According to r2SCAN meta-GGA, tetragonal Ta14W [P42/mnm] has a volume of 18 Å³ per atom.
At the r2SCAN meta-GGA level, hexagonal SrCaNi4Ge2 [P-6m2] shows a volume of 18 Å³ per atom.
At the r2SCAN meta-GGA level, orthorhombic La2Au3Ge [Pmm2] shows a volume of 24 Å³ per atom.
According to r2SCAN meta-GGA, tetragonal TaZn2Ga [P4/mmm] has a volume of 15 Å³ per atom.
At the r2SCAN+U level, triclinic K2Cu3CoF12 [P-1] shows a volume of 14 Å³ per atom.
According to r2SCAN meta-GGA, trigonal MgCdHg4Te6 [P3m1] (+0.5% biaxial strain in the (0001) plane) has a volume of 35 Å³ per atom.
According to r2SCAN meta-GGA, orthorhombic Hf2Co2Ga [Immm] has a volume of 16 Å³ per atom.
At the r2SCAN meta-GGA level, tetragonal SrAg6Ge2 [P4/mmm] shows a volume of 20 Å³ per atom.
According to HSE06 hybrid DFT, tetragonal Pd4Ag2ZnHg [P4/mmm] has a volume of 16 Å³ per atom.
According to DFT (PBEsol), Bi2O2S [Pnnm] (at 16 GPa) has a volume of 15 Å³ per atom.
According to vdW-DF2, Pt2NbGe2 [I4/mmm] has a volume of 19 Å³ per atom.
According to r2SCAN meta-GGA, ScZnGaSn [Pmmm] has a volume of 19 Å³ per atom.
According to r2SCAN meta-GGA, Sm2Pt6P3 [I41/amd] has a volume of 18 Å³ per atom.
At the r2SCAN meta-GGA level, tetragonal V14Cr [P42/mnm] shows a volume of 13 Å³ per atom.
According to r2SCAN meta-GGA, orthorhombic Ti4GeN2 [Cmcm] has a volume of 12 Å³ per atom.
According to r2SCAN meta-GGA, tetragonal V54N [P-4m2] (no spin) has a volume of 13 Å³ per atom.
According to r2SCAN meta-GGA, hexagonal Hf5Pb3 [P63/mcm] has a volume of 23 Å³ per atom.
According to optB88-vdW, monoclinic NaCrSi2O6 [C2/c] has a volume of 11 Å³ per atom. As measured, NaCrSi2O6 (C2/c) has a volume of 10.47 Å³/atom (diffraction).
At the r2SCAN meta-GGA level, cubic NbAlF3 [Pm-3m] shows a volume of 15 Å³ per atom.
According to AM05, rhombohedral S [R-3] (remark: it relaxed far from the starting structure) has a volume of 109 Å³ per atom. Experiment gives it a volume of 23.56 Å³/atom (183 K, diffraction).
At the MACE-MPA-0 (machine-learned potential) level, rhombohedral CuBi2PtO6 [R3] shows a volume of 13 Å³ per atom.
According to r2SCAN meta-GGA, rhombohedral NiGe6 [R-3m] has a volume of 19 Å³ per atom.
According to r2SCAN+rVV10, paraguanajuatite (Bi2Se3) has a volume of 29 Å³ per atom. As measured, it has a volume of 28.38 Å³/atom (diffraction).
At the r2SCAN meta-GGA level, tetragonal Zn2GeS4 [I-4] shows a volume of 21 Å³ per atom.
At the r2SCAN+rVV10 level, Tl2InNpS4 [P2/m] shows a volume of 26 Å³ per atom.
At the r2SCAN meta-GGA level, cubic K2ScGaF6 [Fm-3m] shows a volume of 17 Å³ per atom.
At the r2SCAN meta-GGA level, tetragonal La5Sc2Mg [I4mm] shows a volume of 32 Å³ per atom.
According to r2SCAN+rVV10, triclinic PdSe6Br2 [P-1] has a volume of 27 Å³ per atom.
According to r2SCAN meta-GGA, TaVCS2 [Pnma] has a volume of 16 Å³ per atom.
At the r2SCAN meta-GGA level, trigonal Cs3Ac(AsO4)2 [P-3m1] shows a volume of 21 Å³ per atom.
At the r2SCAN meta-GGA level, tetragonal BaRu6O12 [P4/n] shows a volume of 12 Å³ per atom.
At the r2SCAN meta-GGA level, tetragonal CaIn2Pb [P4/mmm] shows a volume of 27 Å³ per atom.